DFT results

Within GGA-PBEsol, SnSi2 (Imma) (at 0.5 GPa) is found to have a cell volume per atom of 24 Å^3/atom.

TiAlCl6 (P-31m, trigonal) was studied in r2SCAN+U+rVV10, where its cell volume per atom equals 24 Å^3/atom.

Within r²SCAN, Ni15Zn4Sn (P4/mmm) is found to have a cell volume per atom of 11 Å^3/atom.

Within r²SCAN, SnCoCl5F (P1, triclinic) is found to have a cell volume per atom of 21 Å^3/atom.

Within r²SCAN, Ni8Ca3LiO16 (P1, triclinic) is found to have a cell volume per atom of 9 Å^3/atom.

Ni12CrSi3 (P4/mmm, tetragonal) was studied in r²SCAN, where its cell volume per atom equals 11 Å^3/atom.

Within r2SCAN+rVV10+SOC, Al3Ru2 (I4/mmm, tetragonal) (+1% axial strain in the [100] direction) is found to have a cell volume per atom of 14 Å^3/atom.

Sr2ZnAl (R3m) was studied in r2SCAN+D3(BJ)-ATM+SOC, where its cell volume per atom equals 35 Å^3/atom.

Within SOGGA, WCrZn2N4 (P3m1, trigonal) (2:2 superlattice) is found to have a cell volume per atom of 10 Å^3/atom.

Pd2NiV (I4/mmm, tetragonal) was studied in r²SCAN, where its cell volume per atom equals 13 Å^3/atom.

MgBaGe2 (Pnma, orthorhombic) was studied in r²SCAN, where its cell volume per atom equals 26 Å^3/atom.

Within r2SCAN+D3(BJ)-ATM, Ga4Ta4Sc3Hf (I4mm, tetragonal) is found to have a cell volume per atom of 19 Å^3/atom.

Sc2RaF8 (C2, monoclinic) was studied in r²SCAN, where its cell volume per atom equals 15 Å^3/atom.

PtCoB2 (C2/m, monoclinic) was studied in PET-OMat-S (machine-learned potential), where its cell volume per atom equals 9 Å^3/atom.

Within r²SCAN, InAl3Zn2Zr2 (Fmmm, orthorhombic) is found to have a cell volume per atom of 18 Å^3/atom.

Within r2SCAN+rVV10, Th3Se3H3IBr2 (Cm) is found to have a cell volume per atom of 25 Å^3/atom.

Within GGA-PBEsol, HfSiO4 (Cmmm) (+1.2% biaxial strain in the (010) plane) is found to have a cell volume per atom of 10 Å^3/atom. In experiments on unstrained HfSiO4 (I41/amd), the volume is 10.73 Å³/atom (diffraction).

ordered In0.5Sc0.5N (P-3m1, trigonal) was studied in LDA, where its cell volume per atom equals 14 Å^3/atom.

Within r²SCAN, CrAlGa2S6 (C2/c, monoclinic) is found to have a cell volume per atom of 19 Å^3/atom.

Within r2SCAN+rVV10, BaMgCdCl6 (P-31c) is found to have a cell volume per atom of 28 Å^3/atom.

Within r²SCAN, Au4MgCa (P6/mmm, hexagonal) is found to have a cell volume per atom of 21 Å^3/atom.

CdAgCuSiSe2Te2 (C2, monoclinic) was studied in HSE, where its cell volume per atom equals 27 Å^3/atom.

Within GGA-PBEsol, As2O3 (P63mc) is found to have a cell volume per atom of 12 Å^3/atom. Experiment gives As2O3 (P21/c) a volume of 15.41 Å³/atom (diffraction).

Within r²SCAN, Cd2GeSe4 (I-4) is found to have a cell volume per atom of 27 Å^3/atom.